Calculated properties

Formula  Symmetry  Method  Remark  Result  observed
C14H15N5S2  P-1  r²SCAN+rVV10  -  computed minimum direct energy gap 2.17 eV  -
MoU2K2O10  P2_1/c  HSE06 hybrid DFT  -  computed minimum direct energy gap 3.73 eV; computed band-gap energy (incl. SOC) 3.22 eV; computed min. direct gap (incl. SOC) 3.22 eV  -
PrTbYb2S6  P21/m  HSE06 hybrid DFT  4f levels left out  computed minimum direct energy gap 1.54 eV  -
Zr3Ba4O10  I4/mmm  GW (G0W0 from r²SCAN)  -  computed minimum direct energy gap 5.45 eV; quasiparticle weight at the valence band maximum 0.76; renormalisation factor Z at the conduction-band minimum 0.82; computed band-gap energy (incl. SOC) 5.22 eV; computed min. direct gap (incl. SOC) 5.43 eV  -
Bi2Pb4Te2Se5  R-3m  r²SCAN+rVV10  -  computed minimum direct energy gap 0.58 eV; computed band-gap energy (incl. SOC) 0.07 eV  -
ordered AlSb0.5As0.5  P-4m2  HSE06 hybrid DFT  -  computed minimum direct energy gap 1.33 eV; computed band-gap energy (incl. SOC) 1.14 eV  -
C16H13NO2  P-1  HSE06 hybrid DFT  -  computed minimum direct energy gap 4.51 eV; computed band-gap energy (incl. SOC) 4.38 eV  -
CrSc3Mg2S8  R-3m  HSE06 hybrid DFT  -  computed minimum direct energy gap 2.79 eV  -
GaInZnGeAs4  Pc  HSE06 hybrid DFT  -  computed minimum direct energy gap 0.88 eV; crystal density 5.35 g/cm3; E_hull (compound itself excluded from the hull) 15 meV per atom  -
CdAg2SiSe3S  P1  HSE06 hybrid DFT  -  computed minimum direct energy gap 2.04 eV; computed band-gap energy (incl. SOC) 1.87 eV  -
GdC6N9  Cmcm  HSE06 hybrid DFT  -  computed minimum direct energy gap 4.74 eV  -
Sn5O6  P21/c  HSE06 hybrid DFT  -  computed minimum direct energy gap 2.25 eV; computed band-gap energy (incl. SOC) 2.12 eV; computed min. direct gap (incl. SOC) 2.24 eV  -
Na2MnRh2S6  C2/m  HSE06 hybrid DFT  -  computed minimum direct energy gap 1.53 eV  -
Ca2FeB2O6  C2/m  HSE06 hybrid DFT  -  computed minimum direct energy gap 3.80 eV  -
Au2RbFr  Amm2  HSE06 hybrid DFT  -  computed minimum direct energy gap 0.22 eV; computed band-gap energy (incl. SOC) 0.00 eV  -
K5As3O10  P2_12_12_1  r2SCAN meta-GGA  -  computed minimum direct energy gap 4.07 eV  -
SnSrTeO6  P312  HSE06 hybrid DFT  -  computed minimum direct energy gap 4.72 eV; computed band-gap energy (incl. SOC) 4.59 eV; computed min. direct gap (incl. SOC) 4.72 eV  -
BaBAsO5  P3121  HSE06 hybrid DFT  -  computed minimum direct energy gap 5.82 eV  -
Bi4Si3O12  I-43d  HSEsol  -  computed minimum direct energy gap 5.41 eV  optical gap = 4.35 eV (single crystal, transmission cut-off wavelength)
Ca3P2O8  Amm2  HSE06 hybrid DFT  -  computed minimum direct energy gap 6.44 eV; computed band-gap energy (incl. SOC) 6.40 eV  -
RuY6O12  R-3  HSE06 hybrid DFT  -  computed minimum direct energy gap 1.08 eV; computed band-gap energy (incl. SOC) 1.08 eV  -
Ge2Sb2Se5  P-3m1  HSE06 hybrid DFT  -  computed minimum direct energy gap 0.46 eV; computed band-gap energy (incl. SOC) 0.39 eV; computed min. direct gap (incl. SOC) 0.39 eV  -
NbOBr3  P-42_1m  HSE06 hybrid DFT  -  computed minimum direct energy gap 2.97 eV; computed band-gap energy (incl. SOC) 2.92 eV  -
C14H14MnN10  P-1  HSE06 hybrid DFT  -  computed minimum direct energy gap 2.33 eV  -